Simulation summary

When orthorhombic Hf<sub>2</sub>O<sub>6</sub>PbSr (Imm2, No. 44) (+2% strain along [001], no Poisson relaxation) is calculated with MACE-MPA-0 (machine-learned potential), the E<sub>strained</sub> − E<sub>unstrained</sub> is 4.626 meV atom⁻¹ and the uniaxial stress σ (positive in tension) is 5.053 GPa.
We ran B3LYP on CeNi2Al3 (P6/mmm) and found that its spin magnetic moment of Ce is 0.98 Bohr magnetons.
When trigonal GeHSi<sub>2</sub> (P-3m1, No. 164) is calculated with r2SCAN+rVV10, the shortest Si–H distance is 1.49 Å, the d<sub>NN</sub>(Si–Si) is 2.36 Å and the shortest Ge–Si distance is 2.40 Å.
We ran MACE-MPA-0 (machine-learned potential) on cubic AgAlCuMn (F-43m, No. 216) (remark: without LO-TO splitting) and found that its highest Γ-point phonon frequency is 241 cm^-1.
When V2Co3Ga2 (R-3m) is calculated with r2SCAN, the Im ε<sub>inter</sub> at ħω = 0.5 eV is 22, the Im ε<sub>inter</sub> at ħω = 0.75 eV is 22, the Im ε<sub>inter</sub> at ħω = 1 eV is 22, the Im ε<sub>inter</sub> at ħω = 1.25 eV is 24, the Im ε<sub>inter</sub> at ħω = 1.5 eV is 22 and the Im ε<sub>inter</sub> at ħω = 2 eV is 27.
We ran r2SCAN+rVV10 on Hf3S4Te2 (P-3m1) and found that its bulk modulus B is 33 GPa.
When Al at the Mg position in trirutile MgO<sub>6</sub>Ta<sub>2</sub> (in the growth limit that most favours this defect) is calculated with r2SCAN with HSE06 band edges (remark: further charges may be stable), the E<sub>form</sub> (E<sub>F</sub> at midgap) is -1.20 eV.
When B2 RhSm (110) (9.7 Å thick layer) is calculated with PET-OMat-S (machine-learned potential), the surface energy γ is 1.0 J/m^2.
We ran r2SCAN on monoclinic La<sub>4</sub>Mg<sub>7</sub>Si<sub>6</sub> (C2/m, No. 12) and found that its formation energy per atom is -0.5 eV/atom.
We ran HSE06 on Sc at the Zr position in monoclinic O<sub>2</sub>Zr and found that its acceptor ionization energy (0/1-) is 0.58 eV and its trap depth E<sub>c</sub> − E<sub>t</sub> (0/1-) is 4.62 eV.
We ran r2SCAN on hexagonal F<sub>3</sub>RbZn and found that its high-frequency relative permittivity is 2.32, its lattice contribution to the static dielectric constant is 4.89, its refraction index is 1.52, its birefringence magnitude is 0.006, its sub-bandgap reflectance is 0.043 and its electronic polarizability is 5.26 Å³ per formula unit. In the lab, F3RbZn (Pm-3m) shows a refractive index of 1.508 (powder, at 589 nm, grain immersion).
When triclinic Cl<sub>8</sub>H<sub>2</sub>RbRe (P-1, No. 2) is calculated with r2SCAN+rVV10, the intralayer electron effective mass is 4.1 m_e, the electron effective mass for density of states calculations is 4.3 m_e, the effective density of states for electrons at room temperature is 2.2e+20 per cm³, the energy offset of the next same-spin conduction band is 3.36 eV, the E<sub>CBM</sub>(opposite spin) − E<sub>CBM</sub> is 0.81 eV and the hole effective mass is 3.5 m_e.
When orthorhombic Ge<sub>2</sub>LiNd (Pnma, No. 62) is calculated with r2SCAN, the elastic stiffness constant C<sub>44</sub> is 54.5 GPa, the elastic stiffness constant C<sub>55</sub> is 39.8 GPa and the elastic stiffness constant C<sub>66</sub> is 62.8 GPa.
We ran r2SCAN with hybrid band edges on an a-Al<sub>2</sub>Ba<sub>2</sub>O<sub>5</sub>/4H-SiC stack (remark: a learned potential made the glass; this method failed a lab check: barrier for electrons) and found that its conduction band offset (barrier for electrons) is 0.776 eV.
When triclinic O<sub>7</sub>V<sub>3</sub>Zn (P-1, No. 2) is calculated with r2SCAN+U, the bulk modulus B is 74.0 GPa.
We ran r2SCAN on the (110) surface of SrGa2O4 (P21) and found that its surface energy γ is 1.1 J/m^2.
We ran r2SCAN+rVV10 on P3<sub>1</sub>21 Te (10-10) grown on F-43m TiCoSb (100) and found that its work of separation (WoS) is 1.64 J/m^2, its shortest interatomic distance across the interface is 2.42 Å and its interface dipole barrier is 0.51 eV.
We ran r2SCAN+rVV10 on hexagonal AgI (P6<sub>3</sub>mc, No. 186) and found that its Ag RMS displacement per axis at 0 K is 0.056 Å and its I RMS displacement per axis at 0 K is 0.048 Å.
We ran r2SCAN on orthorhombic AgCu<sub>2</sub>Ga (Pmmn, No. 59) and found that its ρλ along the worst axis is 10.7 ×10⁻¹⁶ Ω m².
We ran r2SCAN+D3(BJ)-ATM on BeCdZn2S4 (R3m) and found that its mean clamped-ion dielectric constant is 5.365, its direction-averaged n(0) is 2.316 and its birefringence n<sub>∥</sub> − n<sub>⊥</sub> relative to the optic axis is 0.052.
When monoclinic PS<sub>2</sub> (C2/m, No. 12) is calculated with HSE06+D3(BJ), the softest optical mode frequency at q = 0 (negative if unstable) is -250.1 cm^-1.
When orthorhombic AlCoFeGa (Pmmm, No. 47) is calculated with r2SCAN, the Fe 3d projected DOS at the Fermi level (states/eV per Fe atom) is 0.98, the Co 3d projected DOS at the Fermi level (states/eV per Co atom) is 0.32, the Ga 4s projected DOS at the Fermi level (states/eV per Ga atom) is 0.010, the Ga 4p projected DOS at the Fermi level (states/eV per Ga atom) is 0.13 and the Al 3p projected DOS at the Fermi level (states/eV per Al atom) is 0.071.
We ran r2SCAN on Ta4Cr3 (P6/mmm) and found that its ρλ along the worst axis is 14.5 ×10⁻¹⁶ Ω m² and its transport spin polarization P<sub>t</sub> is -1 %.
When monoclinic S<sub>3</sub>Sc<sub>2</sub> (C2/m, No. 12) (at 300 kelvin) is calculated with r2SCAN, the phonon frequency below which 50% of the heat is carried for a grain size of 100 nm is 86 cm^-1 and the phonon frequency below which 90% of the heat is carried for a grain size of 100 nm is 218 cm^-1.
We ran r2SCAN on tetragonal AlAu<sub>2</sub>Ni (P4/mmm, No. 123) and found that its abs. cross section per particle volume (small sphere in water, 400–700 nm) is 13 μm²/μm³ and its abs. cross section per particle volume (small sphere in water, 700–1350 nm) is 6.0 μm²/μm³.
We ran PBEsol on ScTaO4 (P21/c) and found that its shear sound speed (polycrystalline) is 3.857 km/s and its Debye temperature derived from elastic moduli is 562.9 K.
When tetragonal HgMg<sub>2</sub>Se<sub>4</sub>Zn (I-42m, No. 121) is calculated with r2SCAN + SOC, the σ/τ at zero doping and T = 900 K is 0.00039 ×10¹⁸ per Ω m s.
We ran LC-ωPBE on B4C (Cm) (on the r2SCAN structure) and found that its calculated VBM–CBM gap is 8.6 eV. When B4C (R-3m) is measured, the band gap is 2.09 eV (boron carbide, exact stoichiometry not stated; later revised value).
We ran r2SCAN+rVV10 on monoclinic C<sub>14</sub>H<sub>12</sub>CoN<sub>4</sub>O<sub>2</sub> (C2/c, No. 15) and found that its calculated minimum direct band gap is 1.88 eV.
We ran r2SCAN on tetragonal Fe<sub>2</sub>P<sub>2</sub>Yb (I4/mmm, No. 139) and found that its density of states at the Fermi energy is 0.59 per eV per atom.
When tetragonal IrPdSnZn (I-4m2, No. 119) is calculated with r2SCAN, the mean Ir Bader volume is 19.9 Å^3, the mean Pd Bader volume is 16.2 Å^3, the mean Zn Bader volume is 11.1 Å^3 and the mean Sn Bader volume is 14.9 Å^3.
When monoclinic GaIn<sub>5</sub>S<sub>7</sub> (P2<sub>1</sub>/m, No. 11) is calculated with r2SCAN shifted to the HSE06 gap, the RI at 589 nm (vibration direction 47° from a) is 3.13, the n (E ∥ b, λ = 589 nm) is 3.15 and the refractive index (589 nm, 36° from c) is 3.26.